{"compound": "SrLuCuTeSe2", "space_group": "Cmcm, no. 63", "method": "r²SCAN+rVV10", "tellurium electric field gradient (V_zz) [×10²¹ V/m²]": -7.85, "tellurium electric field gradient (EFG) asymmetry parameter": 0.49, "selenium electric field gradient (V_zz) [×10²¹ V/m²]": 8.21, "selenium electric field gradient (EFG) asymmetry parameter": 0.40}
{"compound": "Rb3Sr2PtO6", "space_group": "C2/m, no. 12", "method": "r²SCAN shifted to the HSE06 gap", "n(589 nm) at 51° from the a axis": 0.95, "refractive index n_b at 589 nm": 1.79, "refractive index (589 nm, 33° from c)": 1.93}
{"compound": "SrHf(BO3)2", "space_group": "R-3, no. 148", "system": "at 300 kelvin", "method": "DFT (r2SCAN)", "κ_L along a [W/(m K)]": 5.7, "κ_L,b [W/(m K)]": 5.7, "lattice thermal conductivity κ_l in the c direction [W/(m K)]": 3.5}
{"compound": "PuPt5 (0001) surface", "space_group": "P6/mmm, no. 191", "system": "terminated by 3 Pt over PuPt2 and, on the other side, terminated by PuPt2 over 3 Pt", "method": "DFT (r2SCAN)", "surface energy γ̄ (mean of top and bottom surfaces) [J/m²]": 1.88, "half the trace of the mean surface stress tensor (tensile positive) [N/m]": 2.5}
{"compound": "Na2Al2ZrS6", "space_group": "C2/m, no. 12", "method": "DFT (r2SCAN)", "electron effective mass along the a axis [m_0]": 0.51, "m_e* along b [m_0]": 0.79, "effective electron mass along c* [m_0]": 28}
{"compound": "ScFe6Sn6", "space_group": "P6/mmm, no. 191", "method": "DFT (r2SCAN)", "magnetization M [μ_B/atom]": 0.00}
{"compound": "Sc3GaC", "space_group": "Pm-3m, no. 221", "method": "r²SCAN with spin–orbit coupling", "remark": "The undoped crystal's own electrons and holes change the coefficient by 10 μV/K or more up to 10²⁰ per cm³ at 300 K, up to 10²⁰ at 600 K and up to 10²¹ at 900 K, and the second set's often at heavier doping and lower temperature too. Those values, of which some even have their sign reversed, hang on the overlap, and on giving electrons and holes the same relaxation time. r2SCAN can close a real gap. HSE06 gives these bands no gap", "σ/τ at zero doping and T = 300 K [×10¹⁸ per Ω m s]": 9.5, "σ/τ at zero doping and T = 600 K [×10¹⁸ per Ω m s]": 13, "σ/τ at zero doping and T = 900 K [×10¹⁸ per Ω m s]": 18}
{"compound": "calcite-type GaBO3", "method": "DFT (r2SCAN)", "mean atomic volume [A^3/atom]": 8.6, "observed": "volume 8.53 Å³/atom (100 K, diffraction)"}
{"compound": "Li2BaIrCl8", "space_group": "P-1, no. 2", "method": "r²SCAN+rVV10 shifted to the HSE06 gap", "lowest photon energy with direct absorption coefficient α_dir ≥ 10 μm⁻¹ [eV]": 1.56, "η_max of an ideal 0.5 μm thick solar cell (direct transitions only) [%]": 30.7}
{"compound": "Mg6ZnFeO8", "space_group": "Cmmm, no. 65", "method": "hybrid DFT (HSE06)", "highest Fe on-site moment magnitude within atom-centered spheres [Bohr magnetons]": 3.43}
{"compound": "V3Cr3Ga2", "space_group": "Pmm2, no. 25", "method": "DFT (r2SCAN)", "d_NN(V–V) [Å]": 2.30, "minimum vanadium–chromium bond distance d_min [Å]": 2.36, "d_NN(Cr–Cr) [Å]": 2.38, "minimum chromium–gallium bond distance d_min [Å]": 2.63}
{"compound": "YHSe", "space_group": "P-6m2, no. 187", "system": "p-type carriers", "method": "HSE06 with spin–orbit coupling", "thermoelectric power at 300 K and a carrier density of 1e+18 cm⁻³ [μV/K]": 339, "thermoelectric power at 300 K and a carrier density of 1e+19 cm⁻³ [μV/K]": 157, "thermoelectric power at 300 K and a carrier density of 1e+20 cm⁻³ [μV/K]": 45}
{"compound": "BaCd(CO3)2", "space_group": "R-3", "method": "DFT (r2SCAN)", "minimum carbon–oxygen bond distance d_min [Å]": 1.29, "minimum cadmium–oxygen bond distance d_min [Å]": 2.28, "minimum barium–oxygen bond distance d_min [Å]": 2.73}
{"compound": "c-BAs", "method": "QSGW", "lowest direct quasiparticle bandgap at the QSGW level [eV]": 4.53, "observed": "smallest direct gap 4.12 eV (298 K, ellipsometry)"}
{"compound": "Mg8Al3", "space_group": "P-1, no. 2", "method": "DFT (r2SCAN)", "bare plasma frequency ω_pl [eV]": 4.96, "root-mean-square Fermi velocity [×10⁵ m/s]": 7.55, "electrical resistivity times electron MFP [×10⁻¹⁶ Ω m²]": 16.2, "min. plasma freq. [eV]": 4.71, "largest principal value of ω_p [eV]": 5.24, "resistivity scaling figure of merit ρλ for the best axis [×10⁻¹⁶ Ω m²]": 14.8}
{"compound": "KPuVCl6", "space_group": "P-31c", "method": "r²SCAN+U+rVV10", "magnitude of the Pu spin magnetic moment with spin-orbit coupling [Bohr magnetons]": 4.57, "magnitude of the V spin magnetic moment with spin-orbit coupling [Bohr magnetons]": 2.49, "total spin mag. moment incl. SO coupling [μB per formula unit]": 7.85}
{"compound": "C22H30N4O6", "space_group": "P-1, no. 2", "method": "r²SCAN+rVV10", "electron occupation of the 2p subshell per carbon atom": 2.7, "C 2p-band center vs. VBM (occupied states) [eV]": -5.95, "electron occupation of the 1s subshell per hydrogen atom": 0.6, "H 1s-band center vs. VBM (occupied states) [eV]": -6.49, "electron occupation of the 2p subshell per oxygen atom": 4.6, "O 2p-band center vs. VBM (occupied states) [eV]": -5.10}
{"compound": "Ca8Ag2Sn", "space_group": "C2/m", "method": "DFT (r2SCAN)", "absorptive part of the interband relative permittivity at 0.5 eV": 62, "absorptive part of the interband relative permittivity at 0.75 eV": 48, "absorptive part of the interband relative permittivity at 1 eV": 37, "absorptive part of the interband relative permittivity at 1.25 eV": 23, "absorptive part of the interband relative permittivity at 1.5 eV": 18, "absorptive part of the interband relative permittivity at 2 eV": 9.4}
{"compound": "Ag5ZnSb", "space_group": "P4/mmm", "method": "DFT (r2SCAN)", "absorptive part of the interband relative permittivity at 0.5 eV": 81, "absorptive part of the interband relative permittivity at 0.75 eV": 48, "absorptive part of the interband relative permittivity at 1 eV": 37, "absorptive part of the interband relative permittivity at 1.25 eV": 28, "absorptive part of the interband relative permittivity at 1.5 eV": 17, "absorptive part of the interband relative permittivity at 2 eV": 8.6}
{"compound": "LaAuZnAs2", "space_group": "P3m1", "method": "DFT (r2SCAN)", "calculated E_g (with SOC) [eV]": 0.00}
{"compound": "TiMn2", "space_group": "P63/mmc, no. 194", "method": "r²SCAN+D4", "formation energy [eV atom⁻¹]": -0.14, "observed": "formation enthalpy -86.75 kJ/mol (298 K, drop calorimetry)"}
{"compound": "Zr3Si", "space_group": "Pnma", "method": "DFT (r2SCAN)", "mean atomic volume [A^3/atom]": 20.9}
{"compound": "Ca5MnP4", "space_group": "Cm, no. 8", "system": "at 300 kelvin", "method": "DFT (r2SCAN)", "κ_L [W/(m K)]": 1.4, "k_L (no isotope scattering) [W/(m K)]": 1.4, "κ_L at 100 nm grain size [W/(m K)]": 1.1, "thermal diffusivity α (lattice only) [mm²/s]": 0.92, "C_V/V [MJ/(m³ K)]": 1.55, "anharmonic linewidth/frequency (heat-capacity-weighted, %)": 4.5}
{"compound": "BaZr2O5", "space_group": "C2/m", "method": "DFT (r2SCAN)", "phonon free energy at 50 K [meV atom⁻¹]": 58, "phonon free energy at 100 K [meV atom⁻¹]": 56, "phonon free energy at 200 K [meV atom⁻¹]": 44, "phonon free energy at 298 K [meV atom⁻¹]": 24, "phonon free energy at 600 K [meV atom⁻¹]": -75, "phonon free energy at 1000 K [meV atom⁻¹]": -263}
{"compound": "BaCaPb", "space_group": "Pnma, no. 62", "method": "DFT (r2SCAN)", "K_0 [GPa]": 28}
{"compound": "Y2Mn3Si5", "space_group": "P4/mnc, no. 128", "method": "DFT (r2SCAN)", "μ_0M_s [T]": 0.13, "electron spin polarisation at ε_F [%]": 8}
{"compound": "Hf6CN2 (10-10) surface", "space_group": "P-31m, no. 162", "system": "terminated by Hf2N over Hf2C", "method": "DFT (r2SCAN)", "half the trace of the surface stress tensor (tensile positive) [N/m]": 1.7}
{"compound": "PrAuAl", "space_group": "Pnma, no. 62", "method": "DFT (r2SCAN)", "(ρλ)_max (worst transport axis) [×10⁻¹⁶ Ω m²]": 24.7}
{"compound": "C8H6N2S6", "space_group": "P21/c, no. 14", "method": "r²SCAN+rVV10 shifted to the HSE06 gap", "calculated absorption onset relative to the band gap [eV]": 0.27, "lowest photon energy with direct absorption coefficient α_dir ≥ 10 μm⁻¹ [eV]": 1.70, "η_max of an ideal 0.5 μm thick solar cell (direct transitions only) [%]": 24.4}
{"compound": "O1-NiO2", "system": "uniaxial strain ∥ [1-100]: +1.6%", "method": "DFT (LDA)", "remark": "doubtful: it relaxed to a cell whose proportions differ from the given one's by over 8%", "lowest zone-centre optic mode frequency (negative when imaginary) [1/cm]": 503.8}
{"compound": "Cs3In2Br7", "space_group": "I4/mmm", "method": "DFT (r2SCAN)", "K_0 [GPa]": 19}
{"compound": "CoRuAs6", "space_group": "C2/m, no. 12", "method": "hybrid DFT (HSE06)", "calculated energy gap [eV]": 0.00}